DFT results

With DFT (r2SCAN), we obtain for triclinic BaBiO(AsO₄) (P-1) a static dielectric constant of 13.
With DFT-PBEsol, we obtain for tetragonal Ca₃Ga₂O₆ (I4/mmm) a static dielectric constant of 63.
With DFT-PBEsol, we obtain for rhombohedral LiBiTe₂ (R-3m) (remark: doubtful) a static dielectric constant of 70.
Experimentally, CdTiO3 (R-3) has a static permittivity of 20 (powder, along c, infrared reflectance). With DFT (r2SCAN), we obtain for rhombohedral CdTiO₃ a static dielectric constant of 21.